Task: estimate the DFT (r2SCAN) result for SnP3 (R-3m).
Answer: rms Fermi velocity √⟨v_F²⟩ 0.72 ×10⁶ m/s, ω_log 18 meV, ħω̄_2 25 meV, λ⟨(ħω)²⟩ 220 meV², phonon energy ħω where cumulative λ(ω) reaches λ/2 18 meV and maximum phonon energy 52 meV

Task: estimate the DFT (r2SCAN) result for Rh4Ca2GeP3 (P-4m2, No. 115).
Answer: absorption cross section per unit volume of a small sphere in water from 400 to 700 nm 25 μm²/μm³ and absorption cross section per unit volume of a small sphere in water from 700 to 1350 nm 5.7 μm²/μm³

Q: What does r2SCAN+rVV10 give for CuAu(101) in contact with α-silicon nitride-type Si3N4(0001) (remark: this method failed its lab check)?
A: The W_sep is 0.76 J/m^2, the adhesion work (no more than twice the surface energy of the metal) is 0.76 J/m^2 and the equilibrium contact angle is 118 °.

Task: estimate the r2SCAN+rVV10 result for YSb(100) [Fm-3m] on top of NdGa2(10-12) [P6/mmm].
Answer: W_sep 1.35 J/m^2, shortest interfacial contact distance 2.82 Å and work function of YSb minus that of NdGa2 -0.21 eV

Task: estimate the LAK result for TaW6 (C2/m).
Answer: N(E) within ~0.2 eV of E_F 0.310 states/eV per atom

Q: What does DFT (r2SCAN) give for LaRh3Sb (Cmcm)?
A: The plasma frequency ω_p is 3.26 eV, the rms band velocity at the Fermi level is 3.51 ×10⁵ m/s, the electrical resistivity times electron MFP is 18.1 ×10⁻¹⁶ Ω m², the ω_p,min is 2.51 eV, the maximum plasma frequency is 3.58 eV and the ρ × λ (best axis) is 15.0 ×10⁻¹⁶ Ω m².

Q: What does r2SCAN+U give for the nickel rhodium tantalum oxide NiRhTaO6 (P42nm, No. 102)?
A: The Ni-site μ_spin magnitude (incl. SOC) is 1.61 Bohr magnetons and the Rh-site μ_spin magnitude (incl. SOC) is 0.76 Bohr magnetons.

Task: estimate the DFT (r2SCAN) result for the copper aluminum oxide CuAl3O6 (Cm, No. 8).
Answer: ΔE_f -2.6 eV atom⁻¹

Q: What does r2SCAN+U give for CoTeO4 (P21/c, No. 14)?
A: The electron band mass is 0.43 m0.

Task: estimate the r2SCAN+rVV10 result for C17H9F4N (P-1, No. 2).
Answer: electron DOS mass m_de 10 m0, effective density of states at the conduction band edge at 300 K 8.4e+20 cm⁻³, energy separation to the next conduction band 0.00 eV, effective mass of holes 4.8 m0, valence band DOS mass 6.3 m0 and 300 K effective density of valence-band states N_V 3.9e+20 cm⁻³

Q: What does DFT (r2SCAN) give for YCo4In (F-43m)?
A: The Y local moment is -0.23 Bohr magnetons and the Co local moment is 1.86 Bohr magnetons.

Q: What does DFT (r2SCAN) give for MgLaCu intermetallic (C2/m, No. 12) (under 2 GPa)?
A: The volume per atom is 24 Å3/atom.

Q: What does r2SCAN+U give for the strontium iron indium oxide Sr4Fe3InO12 (Im-3m, No. 229)?
A: The CIELAB lightness is 53, the CIE a* is 5, the CIELAB b* is -24 and the chroma C* is 24.

Q: What does DFT (r2SCAN) give for LaNiCu intermetallic (Pmma, No. 51)?
A: The La 5d projected DOS at the Fermi level (states/eV per La atom) is 0.92, the La 4f projected DOS at the Fermi level (states/eV per La atom) is 0.077, the Ni 3d projected DOS at the Fermi level (states/eV per Ni atom) is 0.45 and the Cu 3d projected DOS at the Fermi level (states/eV per Cu atom) is 0.084.

Task: estimate the HSE06 without dispersion (on r2SCAN+rVV10's structures) result for 2H-WSe2 (P63/mmc) (scheme: MBD-FI, parts: layers).
Answer: exfoliation energy (HSE06, no vdW correction) -2.3 meV Å⁻²

Q: What does DFT (r2SCAN) give for YCuGe (P63/mmc)?
A: The Re(ε) at 633 nm is -7.1 and the imaginary permittivity ε″ at 633 nm is 18.

Q: What does r2SCAN+rVV10 give for Cs2MoO2S2 (P21/c)?
A: The elastic modulus c11 is 38.1 GPa, the elastic modulus c12 is 9.8 GPa, the elastic modulus c13 is 9.8 GPa, the elastic modulus c22 is 37.7 GPa, the elastic modulus c23 is 11.0 GPa and the elastic modulus c33 is 29.1 GPa.

Task: estimate the DFT (r2SCAN) result for Mg6In5Ge (P2/m).
Answer: bare Drude plasma energy 7.67 eV, lowest of the three principal unscreened plasma energies 7.24 eV, lowest plasmon energy 11.96 eV, localised surface plasmon Q factor (−ε_1/ε_2) for 633 nm light 0.71, solar absorptivity of the opaque material 17 % and visible light transmission (VLT) through a 10 nm film 15 %

Task: estimate the DFT (r2SCAN) result for NaSF5 (Pnma, No. 62).
Answer: Bader volume averaged over Na sites 8.3 Å3, Bader volume averaged over S sites 10.9 Å3 and Bader volume averaged over F sites 15.1 Å3

Q: What does hybrid DFT (HSE06) give for the cobalt vanadium silicide Co2VSi3 (P-4m2, No. 115)?
A: The bulk modulus B is 205 GPa.

Q: What does DFT (r2SCAN) give for Ba3Sc2O5Se (P4/mmm) (at 300 K)?
A: The median v_g (heat carriers, lowest-κ direction) is 1.8 km s⁻¹ and the median lifetime of the phonons responsible for heat conduction along the hardest heat-flow direction is 15 ps.

Q: What does TM give for KHSO3 (P-1)?
A: The electron band mass is 1.43 m0.

Q: What does r2SCAN+rVV10 give for the neodymium copper telluride Nd2CuTe4 (P21, No. 4)?
A: The theoretical density is 7.02 g/cm³, the energy relative to the most stable decomposition products is 40 meV atom⁻¹ and the Fermi-level density of states is 0.07 per eV per atom.

Q: What does DFT (r2SCAN) give for orthorhombic antiperovskite Ca3AsN?
A: The electron DOS mass m_de is 0.57 m0, the effective density of states at the conduction band edge at 300 K is 1.1e+19 cm⁻³, the energy separation to the next conduction band is 0.00 eV, the effective mass of holes is 0.53 m0, the valence band DOS mass is 0.62 m0 and the 300 K effective density of valence-band states N_V is 1.2e+19 cm⁻³.

Task: estimate the DFT (r2SCAN) result for AgCrTeF2 (P4/mmm) (at 300 K) (remark: metallic, and in good metals electrons carry most of the heat; the lattice part leaves out scattering by electrons, so may be too high).
Answer: κ_L along a in a single 100 nm grain 9.8 W m⁻¹ K⁻¹, κ_L ∥ b (within one 100 nm grain) 9.8 W m⁻¹ K⁻¹ and intragrain lattice thermal conductivity along c for a grain size of 100 nm 1.3 W m⁻¹ K⁻¹

Q: What does DFT (r2SCAN) give for the indium gallium selenide InGaSe2 (R3m, No. 160) (carriers: electrons, per-atom: 0.05)?
A: The superconducting critical temperature T_c with 0.05 added electrons per atom in r2SCAN is 7.7 K, the T_c (anisotropic, r2SCAN, 0.05 e⁻/atom doping) is 7.8 K, the r2SCAN electron-phonon coupling constant λ at a doping of 0.05 electrons per atom is 1.19 and the α²F-weighted log-average phonon energy from r2SCAN with 0.05 excess electrons per atom is 7.2 meV.

Task: estimate the DFT (r2SCAN) result for SrBaSi4O4N4 (P1, No. 1).
Answer: energy separation between the two highest valence bands 0.30 eV

Q: What does DFT (r2SCAN) give for the barium lutetium oxide Ba3Lu4O9 (R-3, No. 148)?
A: The lowest optical phonon frequency at Γ (imaginary shown as negative) is -98.21 cm^-1, the relative permittivity ε_r (electronic contribution, averaged over directions) is 4.020, the orientationally averaged refractive index in the long-wavelength limit is 2.005 and the birefringence Δn (n_e − n_o) is 0.042.

Q: What does r2SCAN with HSE06 band edges give for a Bi3Ir gate on HfO2 (remark: a learned potential made the glass; doubtful)?
A: The p-type SBH is 3.522 eV.

Task: estimate the hybrid DFT (HSE06) result for Ga2Na2GeS6 (Fdd2, No. 43).
Answer: calculated smallest direct band-gap energy E_g,dir 3.86 eV and calculated band gap with SOC 3.86 eV
When it is measured, the band gap is 3.1 eV.

Q: What does DFT (PBEsol) give for Sc2Ni9Ga intermetallic (P4/mmm, No. 123) (biaxially strained by +2.4% in the (001) plane) (remark: doubtful)?
A: The spin polarization near E_F is -18.44 %.

Task: estimate the DFT (r2SCAN) result for LiMoO6As (P21, No. 4).
Answer: hole eff. mass (a direction) 1.1 m0 and b-axis hole mass m_h,b 4.2 m0